Task: estimate the r²SCAN with HSE06 band edges result for a native N interstitial in Al₁₇O₂₁N₃ (space group P1) (remark: further charges may be stable).
Answer: (+1/0) charge transition level above the VBM 2.27 eV and (+1/0) charge transition level below the CBM 3.59 eV

Task: estimate the r2SCAN meta-GGA result for Sc₃Pd (space group Immm).
Answer: nearest-neighbour Sc–Pd distance 2.72 Å

Task: estimate the r2SCAN meta-GGA result for Ta₅Au (space group P4/mmm).
Answer: formation energy per atom 0.0 eV/atom

Task: estimate the r²SCAN with HSE06 band edges result for vanadium at the Be position in chalcopyrite beryllium silicon nitride (space group I4̄2d) (in the growth that favours it most).
Answer: formation energy in the +3 charge state with the Fermi level at the valence band maximum -3.10 eV, formation energy in the +2 charge state with the Fermi level at the valence band maximum -2.36 eV, formation energy in the 0 charge state with the Fermi level at the valence band maximum 3.50 eV, formation energy in the -1 charge state with the Fermi level at the valence band maximum 8.38 eV and formation energy in the -2 charge state with the Fermi level at the valence band maximum 13.97 eV

Q: What does HSE06 hybrid DFT give for K₃MgH₅ (space group I4/mcm)?
A: The calculated direct band gap is 4.50 eV and the calculated band gap with SOC is 4.43 eV.

Task: estimate the r²SCAN+rVV10 result for C₁₆H₁₁MnN₄O₃ (space group P1̄).
Answer: number of 3d electrons per manganese atom in filled states 5.9, normalized first moment of the occupied Mn 3d projected density of states about the VBM -2.28 eV, number of 2p electrons per carbon atom in filled states 2.6, normalized first moment of the occupied C 2p projected density of states about the VBM -5.54 eV, number of 2p electrons per oxygen atom in filled states 4.4 and normalized first moment of the occupied O 2p projected density of states about the VBM -6.69 eV

Experiment gives Mg2V2O7 (P-1) a density of 3.1 g/cm³ (triclinic, observed density).
Q: What does r2SCAN meta-GGA give for Mg2V2O7 (space group P-1)?
A: The density is 3.47 g/cm3, the energy relative to the most stable decomposition products is 44 meV atom⁻¹ and the energy of cohesion is 5.71 eV/atom.

Q: What does r²SCAN with spin–orbit coupling give for CdZnSe2 (space group R3m)?
A: The thermoelectric power of the undoped crystal parallel to the a axis at 600 K is -634 μV/K, the thermoelectric power of the undoped crystal parallel to the a axis at 900 K is -428 μV/K, the undoped thermopower at 600 K with ∇T along c is -858 μV/K and the undoped thermopower at 900 K with ∇T along c is -570 μV/K.

Task: estimate the r2SCAN meta-GGA result for CaY₂S₃ (space group Immm).
Answer: L* 78, CIELAB red-green coordinate a* 7, b* (CIELAB color) 78 and CIELAB chroma 79

Task: estimate the r²SCAN+rVV10 with HSE06 band edges result for FeP₂ (101)/monoclinic Al₂O₃ (100).
Answer: valence band lineup (FeP₂ measured from Al₂O₃) 2.74 eV and conduction band lineup (FeP₂ measured from Al₂O₃) -2.29 eV

Q: What does r2SCAN meta-GGA give for TiRhPtCu (space group Pmmm)?
A: The V_zz at the Cu nucleus is -2.41 ×10²¹ V/m², the η_Q(Cu) is 0.37, the magnitude of C_Q(Cu) is 12.8 MHz and the highest Cu NQR frequency is 6.56 MHz.

Q: What does r2SCAN meta-GGA give for Mn₃Co₄Al (space group I4/mmm)?
A: The V_zz at the Co nucleus is 0.80 ×10²¹ V/m², the η_Q(Co) is 0.97, the magnitude of C_Q(Co) is 8.07 MHz, the highest Co NQR frequency is 1.56 MHz and the V_zz at the Al nucleus is 0.01 ×10²¹ V/m².

Q: What does r2SCAN meta-GGA give for Zr at the Ti position (site 1 of 3) in HfTi₅N₅ (space group C2/m) (10% Zr)?
A: The average DOS within approximately ±0.4 eV of the Fermi level is 0.454 states/eV per atom.

In the lab, Cu2MgSiS4 (Pmn21) shows a density of 3.392 g/cm³ (orthorhombic, from X-ray cell).
Task: estimate the r2SCAN meta-GGA result for Cu₂MgSiS₄ (space group Pmn2₁).
Answer: density 3.43 g/cm3, energy relative to the most stable decomposition products 2 meV atom⁻¹ and energy of cohesion 4.09 eV/atom

Task: estimate the r2SCAN meta-GGA result for Y₂MgZn₄Al₃ (space group P4̄m2).
Answer: optical dielectric constant (real part, 633 nm) -0.05 and imaginary relative permittivity (2nk) at 633 nm 26

Task: estimate the r²SCAN shifted to the HSE06 gap result for Ag₃RhF₆ (space group C2/m).
Answer: calculated absorption onset energy minus bandgap 0.71 eV, direct absorption edge (α = 10 μm⁻¹) 4.25 eV, α at 589 nm (direct transitions only) 0.00 per μm and maximum theoretical PV efficiency for a 0.5-micrometer-thick absorber (direct absorption only) 3.1 %

Q: What does r2SCAN meta-GGA give for KNb₅O₁₃ (space group Pbcm)?
A: The number of 3p electrons per potassium atom in filled states is 6.0, the normalized first moment of the occupied K 3p projected density of states about the VBM is -11.04 eV, the number of 4d electrons per niobium atom in filled states is 2.5, the normalized first moment of the occupied Nb 4d projected density of states about the VBM is -3.56 eV, the number of 2p electrons per oxygen atom in filled states is 4.8 and the normalized first moment of the occupied O 2p projected density of states about the VBM is -2.22 eV.

Q: What does HSE06 hybrid DFT give for TiMo₃Ga₂C₂ (space group P3m1)?
A: The average DOS within approximately ±0.4 eV of the Fermi level is 0.342 states/eV per atom.

Q: What does r²SCAN+rVV10 give for neutral Pt on the Se site (next to 1 Pt and 2 Ti) in TiPtS₂Se₂ (space group Pm) (24-atom cell, from the pure elements)?
A: The E_f is 1.6 eV.

As measured, SbSiTe3 (R-3) has a band gap of 0.6 eV (powder, optical absorption edge).
Q: What does GW (G0W0@r²SCAN) give for SbSiTe₃ (space group R3̄)?
A: The calculated direct band gap is 1.02 eV, the quasiparticle residue at the top of the valence band is 0.76, the CBM quasiparticle weight Z is 0.77, the calculated band gap with SOC is 0.79 eV and the calculated lowest direct bandgap including spin-orbit interaction is 0.79 eV.

Q: What does r2SCAN meta-GGA give for UTaC₂ (space group P6₃/mmc)?
A: The max. atomic moment is 0.98 Bohr magnetons, the saturation magnetisation μ_0M_s is 0.25 T, the modulus of the electron spin polarization P(E_F) is 85 % and the energy of the lowest non-ferromagnetic order relative to the ferromagnetic state is 27 meV per magnetic atom.

Task: estimate the r2SCAN meta-GGA result for Mo₇₇Fe₂₃ glass (remark: a learned potential made the glass; some cells are partly ordered).
Answer: harmonic lattice specific heat C_V at 100 K 0.181 J g⁻¹ K⁻¹, harmonic lattice specific heat C_V at 150 K 0.229 J g⁻¹ K⁻¹, harmonic lattice specific heat C_V at 200 K 0.252 J g⁻¹ K⁻¹, harmonic lattice specific heat C_V at 250 K 0.264 J g⁻¹ K⁻¹, harmonic lattice specific heat C_V at room temperature 0.271 J g⁻¹ K⁻¹ and harmonic lattice specific heat C_V at 400 K 0.278 J g⁻¹ K⁻¹

Q: What does r²SCAN+U give for Mo₂(PO₄)₃ (space group P1)?
A: The K_0 is 52 GPa.

Q: What does r2SCAN meta-GGA give for InVO4 (space group Cmcm)?
A: The mean force-constant self-term for In is 247 N/m, the mean force-constant self-term for V is 798 N/m and the mean force-constant self-term for O is 250 N/m.

Task: estimate the r2SCAN meta-GGA result for Ta₄Nb₃Mo (space group P4/mmm).
Answer: calculated bandgap 0.0 eV

Q: What does r2SCAN meta-GGA give for quartz (silica) (space group P3₂21)?
A: The ∂P_a/∂T at constant strain at room temperature is 0.95 MPa/K, the b-axis thermal pressure coefficient at room temperature is 0.95 MPa/K and the thermal pressure slope ∂P_th/∂T along c at room temperature is 0.84 MPa/K.

Q: What does r2SCAN meta-GGA give for LiBa₃TaO₆ (space group R3̄c)?
A: The formation energy per atom is -3.0 eV/atom.

Q: What does MS-PBEl give for BeCdZn2Se4 (space group R3m)?
A: The atomic volume is 23 Å³ per atom.

Q: What does HSE06 hybrid DFT give for GeSbF₅ (space group P1)?
A: The calculated bandgap is 5.6 eV.

Task: estimate the r2SCAN meta-GGA result for MoAl5 (space group P6322).
Answer: optical dielectric constant (real part, 633 nm) 23 and imaginary relative permittivity (2nk) at 633 nm 32

Q: What does optB88-vdW give for BaSrICl₃ (space group R3m)?
A: The formation energy per atom is -2.6 eV/atom.

Q: What does r2SCAN meta-GGA give for InGa₄As₂P₃ (space group R3m)?
A: The formation energy per atom is -0.4 eV/atom.